Calculated properties

- melt-quenched amorphous Zr27.7Si5.7O66.7: r²SCAN+rVV10 (remark: a learned potential made the glass) electronic dielectric constant 4.34, static dielectric constant 20.9
- BiRhMg3 in Pmma: DFT (r2SCAN) nearest neighbours (Mg–Rh) 2.67 Å, nearest neighbours (Bi–Bi) 3.13 Å
- ScTiIr2 in P4/mmm: DFT (r2SCAN) quadrupole coupling size (Ti) 1.44 MHz, highest NQR line (Ti) 0.309 MHz
- RuK2Cs2O4 in C2/m, evaluated at temperature T = 300 K: DFT (r2SCAN) lattice thermal conductivity within one 100 nm grain (a) 0.90 W/(m K), lattice thermal conductivity within one 100 nm grain (b) 1.3 W/(m K), lattice thermal conductivity within one 100 nm grain (c) 0.88 W/(m K)
- melt-quenched amorphous GeS (atomic ratio Ge:S = 41:59): r²SCAN+rVV10 (remark: a learned potential made the glass) electronic dielectric constant 6.46, static dielectric constant 13.4
- Pd2Ta5 in I4/mmm: DFT (PBEsol) density of states within about 0.2 eV of the Fermi level 0.821 states/eV per atom
- WPdMgO6 in P312, (0001) face: DFT (r2SCAN) surface energy 0.7 J/m2
- Mn2ErBaO5 in P4/nmm: r²SCAN+U nearest neighbours (Mn–O) 1.94 Å, nearest neighbours (Er–O) 2.39 Å, nearest neighbours (Ba–O) 2.77 Å
- V2SiC in P63/mmc: DFT (r2SCAN) states at the Fermi level 0.48 per eV per atom
- PaRhKS3 in Cmcm: DFT (r2SCAN) interband ε2 (0.5 eV) 0.71, interband ε2 (0.75 eV) 3.3, interband ε2 (1 eV) 6.6, interband ε2 (1.25 eV) 8.7, interband ε2 (1.5 eV) 6.4, interband ε2 (2 eV) 6.7
- CoNi3Se8 in C2/m: r²SCAN+rVV10 interband ε2 (0.5 eV) 41, interband ε2 (0.75 eV) 34, interband ε2 (1 eV) 29, interband ε2 (1.25 eV) 30, interband ε2 (1.5 eV) 30, interband ε2 (2 eV) 22
- Al6MoNb in P4/mmm: DFT (r2SCAN) bulk modulus 142 GPa
- a-FeCoB (atomic ratio Fe:Co:B = 51:17:32): DFT (r2SCAN) (remark: a learned potential made the glass) harmonic heat capacity (100 K) 0.220 J/(g K), harmonic heat capacity (150 K) 0.330 J/(g K), harmonic heat capacity (200 K) 0.404 J/(g K), harmonic heat capacity (250 K) 0.453 J/(g K), harmonic heat capacity (300 K) 0.486 J/(g K), harmonic heat capacity (400 K) 0.526 J/(g K)
- P63/mmc Sc2O2S(0001) on P-3m1 SnSe2(0001): r²SCAN+rVV10 with HSE06 band edges valence offset (film less substrate) 0.249 eV, conduction offset (film less substrate) 2.22 eV
- Na2Cu2MgSi2Se6 in C2: derived from HSE06, and from the study of doping limits (r²SCAN+rVV10, against HSE06's band edges) span between the two doping limits 0.57 eV
- CsSb(SO4)2 in P212121: DFT (r2SCAN) energy of formation -1.6 eV/atom
- CdI2-type silicon(IV) sulfide in P-3m1: r²SCAN+D3(BJ) computed band gap 1.7 eV
- NaCrCO7S in P2_1: r²SCAN+U shifted to the HSE06 gap refractive index at 589 nm (along b) 1.58, refractive index at 589 nm (at 15° from a) 1.62, refractive index at 589 nm (at 17° from c) 1.76
- 211 MAX phase chromium aluminium carbide: DFT (PBE) spin moment of Cr 0.58 μB, spin moment of C 0.02 μB
- HgK4As2 in R-3m: HSE06+D3 volume 36 Å³/atom; vs experiment: volume 37.93 Å³/atom (diffraction)
- face-centered cubic gold: GAM computed band gap 0.0 eV; vs experiment: band gap 0 eV (a metal, no gap)
- Bi2Sc3Te in Fddd: r²SCAN+rVV10 plasma frequency 3.34 eV, rms Fermi velocity 5.38 ×10⁵ m/s, resistivity times mean free path 24.6 ×10⁻¹⁶ Ω m², lowest plasma frequency 3.19 eV, highest plasma frequency 3.50 eV, resistivity times mean free path along best axis 22.3 ×10⁻¹⁶ Ω m²
- melt-quenched amorphous SiAsTeS (atomic ratio Si:As:Te:S = 26:14:48:12): r²SCAN+rVV10 (remark: a learned potential made the glass) electronic dielectric constant 7.98, static dielectric constant 10.3
- scheelite-type hafnium orthosilicate, point defect Ne_i: r²SCAN, against HSE06's band edges defect's acceptor level, above the valence-band top 6.17 eV, defect's deepest level, from the nearer band edge 0.56 eV